Computed values

r²SCAN gives AgCuSe in C2/m a density of 6.94 g/cm³, an energy above competing phases of 8 meV/atom, a cohesive energy of 3.24 eV/atom and a states at Fermi level of 0.05 per eV per atom. Measurements on AgCuSe (orthorhombic) find a density of 7.885 g/cm³ (293 K, X-ray diffraction).

rev-vdW-DF2 gives α-TiNBr in Pmmn a calculated least direct gap of 0.58 eV.

PBEsol, Reuss's bound at 300 K gives TiAlSi in Cmcm a Reuss bulk modulus at 300 K by PBEsol of 120.8 GPa.

r²SCAN gives CuCaSi in P6₃/mmc, #194 a largest atomic moment of 0.04 μB, a magnetisation of 0.04 T, a size of the spin polarisation at Fermi level of 46 % and a lead of parallel spins over the best other order of 3 meV per magnetic atom.

G₀W₀@r2SCAN, before the exciton gives ScHS₂ in Cmc2₁, #36 a calculated band gap by G0W0, before the exciton of 2.98 eV.

anisotropic Eliashberg theory in PBEsol gives Pb₂InTl in P4/mmm, #123 a superconducting temperature by anisotropic Eliashberg theory of 3.8 K.

HSE predicts that Al₂Li₃Na₃F₁₂ garnet has a calculated least direct gap of 9.72 eV.

r²SCAN predicts that VPtO₄ in I4₁md, #109 has a volume of 10.3 Å³/atom.

GGA-PBEsol predicts that face-centered cubic titanium has a density of states within about 0.2 eV of the Fermi level of 1.654 states/eV per atom, a mean Fermi velocity of 3.551 10⁵ m/s, a Drude plasma energy (mean over directions) of 6.029 eV, a resistivity times mean free path, ρλ (mean over directions) of 5.262 10⁻¹⁶ Ω m² and an energy relative to the hcp structure of 56.55 meV/atom. In the lab, Ti (P63/mmc) shows a plasma energy of 2.52 eV (Drude fit by eye to infrared optical constants).

an independent-particle absorption spectrum with spin-orbit coupling (r2SCAN, with HSE06's shift) predicts that WSi₂P₄ in P6₃/mmc, #194 (gap: HSE06, wavelength: 589, thickness: 500) has a calculated height of the onset of absorption above the band gap with spin-orbit coupling of 0.00 eV, a refractive index at 589 nm with spin-orbit coupling of 3.78 and a birefringence at 589 nm with spin-orbit coupling of 0.232.

PBE+D4 gives ZnGa₂S₄ (zinc thiogallate) in Ama2, #40 an energy relative to the I-4 order of 18.21 meV/atom.

r2SCANh predicts that ceria (CeO2) in Fm-3m has a calculated smallest direct gap of 3.168 eV. When it is measured, the smallest direct gap is 3.27 eV (cubic fluorite, powder, UV-vis absorption).

PBE+U predicts that NiMnF6 in R-3 has a formation energy of -2.46 eV/atom.

EAM (force field) gives Al₃AgCo in P3m1, #156 (remark: without LO-TO splitting) a highest zone-center phonon of 308 cm-1.

PBEsol+DMFT at 600 K with a fixed double counting, paramagnetic predicts that RuMnRe₃ in C2/m, #12 (double counting: fixed, kelvin: 600) has a paramagnet's gap by DMFT of 0.0 eV, a lasting local moment by DMFT of 2.4 μB and an instantaneous local moment by DMFT of 2.96 μB.

r²SCAN predicts that Mn₂SrAsF₃ in I4̄m2, #119 has a formation energy of -2.48 eV/atom.